DFT results

ZnBe2Te3 (space group #9) by r²SCAN+rVV10 → magnetic moment 0.00 Bohr magnetons per atom
C14H12BrNO (space group #2) by r²SCAN+rVV10 → elastic constant C11 19.5 GPa, elastic constant C12 9.5 GPa, elastic constant C13 7.7 GPa, elastic constant C22 16.8 GPa, elastic constant C23 4.8 GPa, elastic constant C33 43.6 GPa
CaV2(P2O7)2 (space group #2) by r²SCAN+U → bulk modulus 81 GPa
U2BiN2 (space group #139), (001) biaxial strain, ε = +0.8% by DFT-PBEsol → magnetic moment 0.60 Bohr magnetons per atom
Y3Au3Al8 (space group #12) by DFT-r2SCAN → NN Au–Al separation 2.55 Å, distance between nearest aluminum atoms 2.65 Å, NN Y–Al separation 3.07 Å
Ba3MgGa3 (space group #194) by DFT-r2SCAN → ΔE_f -0.35 eV/atom
Na2IrO3 (space group C2/m) by DFT-r2SCAN (remark: the magnetic order is undecided) → largest atom-resolved magnetic moment 0.45 μB, saturation magnetization 0.00 T, absolute DOS spin polarization at E_F 0.00 %, energetic preference for ferromagnetism over the lowest-lying alternative ordering -1 meV per magnetic atom; vs measured: ordered moment 0.22 μB (for Ir, at a low temperature, by neutron diffraction, on a single crystal)
K2Te2O7 (space group Imma) by DFT-r2SCAN → NN Te–O separation 1.80 Å, NN K–O separation 2.52 Å
C17H13NO3 (space group #2) by r²SCAN+rVV10 → hull distance 225 meV per atom, cohesive energy of the solid 5.28 eV/atom, D_calc 1.47 g/cm3
potassium hexahydroxoplumbate(IV) (space group #148), Sb-for-Pb substitution by r²SCAN with HSE06 band edges → number of unpaired electrons per defect of charge +1 0.00, number of unpaired electrons per defect of charge 0 1, number of unpaired electrons per defect of charge -1 0.00
Ag2Ga2TeS3 (space group #5) by an optimally tuned hybrid with spin-orbit coupling → calculated E_g 2.31 eV
Sr3Rh4Zn4 (space group #217) by DFT-r2SCAN → elastic constant C11 126 GPa, elastic constant C12 59.1 GPa, elastic constant C44 39.3 GPa
Na5InO4 (space group #59) by DFT-r2SCAN → volume per atom 15.2 Å3/atom
VRuCu2 (space group #123) by DFT (LDA) → lowest q = 0 optical phonon frequency ν_opt (minus sign if imaginary) 167.8 1/cm
Ba2MgPtO6 (space group #225) by DFT-r2SCAN → CIELAB lightness L* 35, a* 22, b* 3, colour coordinate C* (CIELAB) 22
Sr2AuCu(010) surface (space group #11), film 6.7 angstroms in thickness by DFT-PBEsol → WF 2.88 eV
glassy As-Se-Ge (34 at.% Se and 22 at.% Ge, balance As) by r²SCAN+rVV10 (remark: a learned potential made the glass) → material density 4.58 g/cm3
tetrapalladium sulfide (space group #114) by DFT-r2SCAN → high-frequency edge of the phonon DOS 325 1/cm, first moment of the normalized phonon density of states 149 1/cm, Debye temperature from the mean phonon frequency 285 K, width of the widest forbidden frequency range between phonon bands 39 1/cm, E_ZPE 27.7 meV per atom, c_v at 298 K 0.259 J/(g K)
potassium tetrafluorocuprate(II) (space group #64) by r²SCAN shifted to the HSE06 gap → direct absorption edge (α = 1 μm⁻¹) 4.67 eV, calculated E_onset − E_g 0.03 eV, direct absorption edge (α = 10 μm⁻¹) 4.67 eV, α_direct at λ = 589 nm 0.00 per μm, photovoltaic efficiency limit of a 0.5 μm film from direct optical transitions 0.0 %
Ba4CdO5 (space group #87) by DFT-r2SCAN → electron band mass 0.42 mₑ
SrMg9Ga3(021) surface (space group #12), terminated by SrMg4 over Mg and, on the other side, terminated by Mg over Mg and MgGa3 by DFT-r2SCAN → average surface energy of the two slab faces 0.72 J m⁻², directionally averaged mean tensile surface stress f 0.7 N/m
HfMoFe (space group #74) by DFT-r2SCAN → V_zz(Hf) 4.86 ×10²¹ V/m², EFG asymmetry (Hf) 0.68, size of the Hf NMR quadrupolar coupling C_Q 396 MHz, highest ν_NQR(Hf) 80.7 MHz, V_zz(Mo) -4.18 ×10²¹ V/m², EFG asymmetry (Mo) 0.54
AgGe2As3 (space group #9) by r²SCAN+SOC (remark: The undoped crystal's own electrons and holes change the coefficient by 10 μV/K or more up to 10²⁰ per cm³ at 300 K, up to 10²⁰ at 600 K and up to 10²¹ at 900 K, and the second set's often at heavier doping and lower temperature too. Those values, of which some even have their sign reversed, hang on the overlap, and on giving electrons and holes the same relaxation time. r2SCAN can close a real gap. HSE06 gives these bands no gap) → intrinsic conductivity per unit relaxation time (σ/τ) along the best-conducting principal axis at T = 300 K 36 ×10¹⁸ per Ω m s, intrinsic conductivity per unit relaxation time (σ/τ) along the best-conducting principal axis at T = 600 K 39 ×10¹⁸ per Ω m s, intrinsic conductivity per unit relaxation time (σ/τ) along the best-conducting principal axis at T = 900 K 47 ×10¹⁸ per Ω m s, undoped electrical conductivity normalised by relaxation time τ (second principal axis, 300 K) 14 ×10¹⁸ per Ω m s, undoped electrical conductivity normalised by relaxation time τ (second principal axis, 600 K) 17 ×10¹⁸ per Ω m s, undoped electrical conductivity normalised by relaxation time τ (second principal axis, 900 K) 20 ×10¹⁸ per Ω m s
thorium oxysulfide (001) (P4/nmm)/zinc indium selenide (100) (I-4) by r²SCAN+rVV10 → W_sep 0.429 J m⁻², smallest cross-interface atomic separation 2.61 Å, interface dipole Δ -0.315 eV
Na2BaMnCl8 (space group #10) by r²SCAN+U+rVV10 → hull distance 82 meV per atom, D_calc 2.89 g/cm3
copper zinc silicon sulfide (space group #7), P-for-Si substitution by r²SCAN with HSE06 band edges → full width at half maximum of the emission band at 300 K for hole capture at charge 0 0.39 eV
CaMg6Zn2 (space group #123) by DFT-r2SCAN → size of the Zn NMR quadrupolar coupling C_Q 5.92 MHz, highest ν_NQR(Zn) 1.78 MHz
Y6SeO12 (space group #148), C-for-O substitution, 18f site, fractional coordinates 0.03, 0.23, 0.4 by r²SCAN with HSE06 band edges (remark: further charges may be stable) → (+2/+4) charge transition level above the VBM 1.78 eV, (+2/+4) charge transition level below the CBM 2.13 eV, (0/+2) charge transition level above the VBM 2.12 eV, (0/+2) charge transition level below the CBM 1.79 eV
NbRh4Ga3 (space group #11) by DFT-r2SCAN → signed distance to the hull of all other phases (positive above) 31 meV per atom, density of states at the Fermi level 0.31 per eV per atom
BaLaSi2 (space group Cmcm) by DFT-r2SCAN → distance between nearest silicon atoms 2.43 Å, NN La–Si separation 3.20 Å, NN Ba–Si separation 3.44 Å
cadmium tetraphosphide (space group #14) by DFT-r2SCAN → square root of the per-axis mean-square displacement (MSD) of Cd at 298 K 0.160 Å, square root of the per-axis mean-square displacement (MSD) of P at 298 K 0.090 Å
Ba7SrTi8O24 (space group #107), holes by r²SCAN+SOC → Seebeck coefficient at 300 K and a carrier concentration of 1e+18 cm⁻³ 639 μV K⁻¹, Seebeck coefficient at 300 K and a carrier concentration of 1e+19 cm⁻³ 441 μV K⁻¹, Seebeck coefficient at 300 K and a carrier concentration of 1e+20 cm⁻³ 247 μV K⁻¹, Seebeck coefficient at 300 K and a carrier concentration of 1e+21 cm⁻³ 78 μV K⁻¹